First-principles data

We ran DFT (r2SCAN) on Ca6EuO(PO4)4 (R-3m) and found that its CBM effective mass is 0.63 m_e.

When C16H18 (P21/c) is calculated with r²SCAN+rVV10, the ΔHf is -0.1 eV per atom.

We ran DFT (r2SCAN) on YSbO4 (P21/c) and found that its V/N is 13 Å^3/atom.

When beta-CeZnPO is calculated with DFT (r2SCAN), the 3p orbital population per P atom (occupied states) is 4.5, the VBM-referenced center of mass of the occupied P 3p partial DOS is -3.52 eV, the 2p orbital population per O atom (occupied states) is 4.7 and the VBM-referenced center of mass of the occupied O 2p partial DOS is -4.79 eV.

When α-CaAlF5 is calculated with hybrid DFT (HSE06), the calculated direct band gap is 9.70 eV.

We ran HSE06+BSE on Y2O3 (C2/m) and found that its binding energy of the lowest Q = 0 exciton is 0.543 eV and its n_BSE(589 nm) is 2.120. Experimentally, Y2O3 (Ia-3) has a refractive index of 1.92 (average index).

We ran r²SCAN+rVV10 on SnI2 (C2/m) and found that its electron effective mass along the b axis is 0.26 m_e, its me* at 15° from [10−1] is 0.50 m_e and its electron effective mass at 22° from c* is 0.83 m_e.

We ran DFT (r2SCAN) on Mo2FeB2 (P4/mbm) (+0.8% biaxial strain in the (110) plane) and found that its lattice parameter a is 5.782 Å, its unit-cell edge length c is 3.168 Å, its mass per unit volume is 8.446 g/cm3, its average nearest-neighbor distance ⟨dNN⟩ is 2.131 Å, its min. Mo–1NN distance is 2.328 Å and its longest Mo–X distance (X = first-shell neighbor) is 2.344 Å. In experiments on unstrained Mo2FeB2 (P4/mbm), a = 5.807, c = 3.142 Å (powder) and the density is 8.441 g/cm³.

We ran DFT (r2SCAN) on RhPd3Si4 (Pm) and found that its plasma energy is 4.62 eV, its vF,rms is 7.36 ×10⁵ m/s, its λ × ρ0 is 17.5 ×10⁻¹⁶ Ω m², its lowest plasma frequency ωp is 3.38 eV, its plasma frequency along the direction where it is highest is 5.21 eV and its resistivity–mean free path product along the best axis is 13.5 ×10⁻¹⁶ Ω m².

When Ca2Sb (I4/mmm) is calculated with HSE06 + spin-orbit coupling, the S (undoped, τ ∝ 1/DOS, 300 K) is -562 uV/K, the S (undoped, τ ∝ 1/DOS, 600 K) is -388 uV/K and the S (undoped, τ ∝ 1/DOS, 900 K) is -295 uV/K.

We ran hybrid DFT (HSE06) on Co2NiSiO4 (Fmm2) and found that its V/N is 11 Å^3/atom.

We ran r²SCAN with HSE06 band edges on N on S's site in KTaS5 (P21/c) (site 4e at 0.11 0.73 0.74) and found that its number of unpaired electrons in the +1 charge state is 0.00, its number of unpaired electrons in the 0 charge state is 1 and its number of unpaired electrons in the -1 charge state is 0.00.

We ran DFT (r2SCAN) on Ba3Al2Sn3 (Cmcm) and found that its shortest Al–Sn distance is 2.81 Å, its shortest Ba–Sn distance is 3.36 Å and its shortest Ba–Al distance is 3.56 Å.

We ran r²SCAN+rVV10 on Ba2ZnGa (R3m) and found that its exfoliation energy normalised by in-plane area is 34.7 meV Å⁻², its layer exfoliation energy (ΔE_exf) is 155 meV per atom, its density of states D(EF) of the free-standing layer is 0.84 per eV per atom, its work function W of the 2D sheet is 2.48 eV and its single-layer total magnetization is 0.54 μB per formula unit.

We ran RPBE on D8m V5Si3 and found that its net magnetic moment μ is 0.0 Bohr magnetons per atom.

When Ag2ZnGaS4 (I-4) is calculated with DFT (r2SCAN), the Ag 4d contribution to N(EF) in states per eV per Ag atom is 0.70, the Zn 3d contribution to N(EF) in states per eV per Zn atom is 0.060, the Ga 4s contribution to N(EF) in states per eV per Ga atom is 0.006, the Ga 4p contribution to N(EF) in states per eV per Ga atom is 0.037 and the S 3p contribution to N(EF) in states per eV per S atom is 0.98.